{"compound": "Ag2Bi4Te7", "space_group": "R-3m", "method": "HSE06", "calculated least direct gap [eV]": 0.24, "calculated band gap with spin-orbit coupling [eV]": 0.00}
{"compound": "FrGa(SeO4)2", "space_group": "C2/m", "method": "r2SCAN", "calculated least direct gap [eV]": 3.81, "calculated band gap with spin-orbit coupling [eV]": 3.74, "calculated least direct gap with spin-orbit coupling [eV]": 3.81}
{"compound": "Zn2MoO4(TeO3)", "space_group": "P2_1", "method": "GW (G0W0 from r2SCAN)", "calculated least direct gap [eV]": 5.78, "quasiparticle weight at valence top": 0.77, "quasiparticle weight at conduction bottom": 0.79, "calculated band gap with spin-orbit coupling [eV]": 5.77, "calculated least direct gap with spin-orbit coupling [eV]": 5.77}
{"compound": "GeClF", "space_group": "P1", "method": "HSE06", "calculated least direct gap [eV]": 5.22, "calculated band gap with spin-orbit coupling [eV]": 5.12}
{"compound": "AuAlTe2", "space_group": "Ibam", "method": "HSE06", "calculated least direct gap [eV]": 1.41}
{"compound": "Cs2CeAsS3Cl2", "space_group": "Pnma", "method": "HSE06", "calculated least direct gap [eV]": 3.02}
{"compound": "ZrSeS", "space_group": "Pmn2_1", "experimental value": "ZrSeS (alloy, P-3m1): band gap 1.32 eV (optical absorption)", "method": "HSE06", "calculated least direct gap [eV]": 1.28, "calculated band gap with spin-orbit coupling [eV]": 1.13}
{"compound": "LaWO4Cl", "space_group": "Pnma", "method": "r2SCAN", "calculated least direct gap [eV]": 3.85, "calculated band gap with spin-orbit coupling [eV]": 3.81}
{"compound": "AgNiPd2O6", "space_group": "C2/m", "method": "HSE06", "calculated least direct gap [eV]": 1.55}
{"compound": "tricadmium silicate", "space_group": "P4/nmm", "method": "HSE06", "calculated least direct gap [eV]": 2.52}
{"compound": "PbFe2O4", "space_group": "Ama2", "method": "HSE06", "calculated least direct gap [eV]": 4.17, "density [g/cm³]": 5.77, "energy above competing phases [meV/atom]": 4}
{"compound": "Ruddlesden-Popper Ca3Ti2O7", "experimental value": "band gap 3.94 eV (single crystal, 300 K, optical absorption), density 3.75 g/cm³ (annealed at 1200 C)", "method": "HSE06+D3", "calculated least direct gap [eV]": 4.16, "density [g/cm³]": 3.94, "energy above competing phases [meV/atom]": 13}
{"compound": "bismuth antimonide", "space_group": "R3m", "method": "HSE06", "calculated least direct gap [eV]": 0.45}
{"compound": "Cs3RbTl2H6", "space_group": "P-3m1", "method": "HSE06", "calculated least direct gap [eV]": 2.51, "calculated band gap with spin-orbit coupling [eV]": 2.05, "calculated least direct gap with spin-orbit coupling [eV]": 2.32}
{"compound": "Mg2Cd2Te3Se", "space_group": "C2", "method": "HSE06", "calculated least direct gap [eV]": 2.32, "calculated band gap with spin-orbit coupling [eV]": 2.09, "calculated least direct gap with spin-orbit coupling [eV]": 2.09}
{"compound": "CdInSbSe", "space_group": "R3m", "method": "HSE06+D3", "calculated least direct gap [eV]": 0.52, "density [g/cm³]": 5.79, "energy above competing phases [meV/atom]": 37}
{"compound": "C9H14Br2O2", "space_group": "P-1", "method": "HSE06", "calculated least direct gap [eV]": 6.02, "calculated band gap with spin-orbit coupling [eV]": 6.01}
{"compound": "Rb2F3", "space_group": "Cmc2_1", "method": "HSE06", "calculated least direct gap [eV]": 2.44}
{"compound": "MnTi5(PO4)6", "space_group": "P1", "method": "HSE06", "calculated least direct gap [eV]": 1.37}
{"compound": "TlAgB2Cl8", "space_group": "R-3", "method": "HSE06", "calculated least direct gap [eV]": 5.78, "calculated band gap with spin-orbit coupling [eV]": 5.26, "calculated least direct gap with spin-orbit coupling [eV]": 5.46}
{"compound": "ScTi2S4", "space_group": "C2/m", "method": "HSE06", "calculated least direct gap [eV]": 0.90}
{"compound": "CmNbO4", "space_group": "P2/c", "method": "r2SCAN", "calculated least direct gap [eV]": 3.28}
{"compound": "Ba3MgUS6", "space_group": "R-3c", "method": "HSE06", "calculated least direct gap [eV]": 2.46}
{"compound": "HgCr2Se4", "space_group": "Fd-3m", "experimental value": "band gap 0.3 eV (20 K, ARPES)", "method": "HSE06", "calculated least direct gap [eV]": 0.66}